DFT results

Measurements on Mg2SiO4 (Fd-3m) find a volume of 9.36 Å³/atom (diffraction). Calculations on Mg2SiO4 [Fd-3m] with rigid-ion Morse (force field) yield a volume per atom of 9.7 Å3/atom.

With PBE, we obtain for cubic potassium iridium oxide (KIrO3) [Fd-3m, no. 227] a volume per atom of 14.1 Å3/atom.

Experimentally, Ag (Fm-3m) has a volume of 16.87 Å³/atom (diffraction). Calculations on cubic Ag [Fm-3m, no. 225] with WC yield a volume per atom of 17.0 Å3/atom.

Calculations on cubic Tm-Ag-Zn compound TmAg2Zn [Fm-3m, no. 225] with r2SCAN yield a volume per atom of 18.8 Å3/atom.

In experiments on TiN (Fm-3m), the volume is 9.49 Å³/atom (diffraction). With PBE, we obtain for rock-salt TiN a volume per atom of 9.7 Å3/atom.

Experimentally, Li2UO4 (Pnma) has a volume of 11.73 Å³/atom (diffraction). Calculations on monoclinic lithium uranium oxide (Li2UO4) [C2/m, no. 12] with r2SCAN yield a volume per atom of 12.0 Å3/atom.

Measurements on LaAlO3 (R-3c) at ambient pressure find a volume of 11.05 Å³/atom (diffraction). With PET-MAD-S 1.6 (machine-learned potential), we obtain for rhombohedral LaAlO3 [R-3c] (at 4 GPa) a volume per atom of 10.6 Å3/atom.

With r2SCAN+rVV10, we obtain for tetragonal K2ZnGeSe4 [I-4, no. 82] a volume per atom of 28.0 Å3/atom.

Calculations on HfZr3O4S2Te2 [P1] with MACE-MPA-0 (machine-learned potential) yield a volume per atom of 16.8 Å3/atom.

With r2SCAN, we obtain for Li2PdH3 [Cmcm] a volume per atom of 8.0 Å3/atom.

Experiment gives Li2Se (Fm-3m) a volume of 18.05 Å³/atom (diffraction). Calculations on antifluorite Li2Se with r2SCAN yield a volume per atom of 18.1 Å3/atom.

Calculations on monoclinic lithium aluminum hydride (LiAlH4) [P21/c, no. 14] with r2SCAN yield a volume per atom of 8.4 Å3/atom.